Simulation summary

orthorhombic ScCuEuSe2S (space group Cmcm) by r²SCAN → site moments (Eu) 6.83 μB, site moments (Sc) 0.03 μB
triclinic V4O5F7 (space group P1) by r²SCAN+U → nearest neighbours (V–O) 1.61 Å, nearest neighbours (V–F) 1.89 Å
γ-molybdenum monocarbide (space group P-6m2), biaxially strained by -2% in the (0001) plane by r²SCAN+rVV10 → calculated band gap 0.00 eV [measured: unstrained MoC (phase not stated): band gap 0 eV (a metal, no gap)]
orthorhombic CdMg2S3 (space group Fdd2) by a hybrid's calculation of manganese's light (HSE06 ΔSCF on r²SCAN+U's structure, scaled to measurement) → energy of Mn²⁺'s emission 2.214 eV
orthorhombic SnRh2La (space group Pmmn) by r²SCAN → field gradient Vzz (La) -13.0 ×10²¹ V/m², field gradient's asymmetry (La) 0.33, quadrupole coupling size (La) 65.0 MHz, highest NQR line (La) 13.8 MHz, field gradient Vzz (Rh) 8.13 ×10²¹ V/m², field gradient's asymmetry (Rh) 0.52
monoclinic RaTlNaO3 (space group C2/c) by r²SCAN → electron effective mass 0.33 m_e
β-gallium(II) sulfide (space group P63/mmc), (0001)-oriented surface, top layer S, then Ga, from the bulk band edges by HSE → surface ionization energy 6.11 eV [measured: GaS (P63/mmc): surface ionisation energy 6.5 eV (ultraviolet photoemission in ultrahigh vacuum)]
SiSe (space group R-3m) by r²SCAN+rVV10 → formation energy -0.22 eV/atom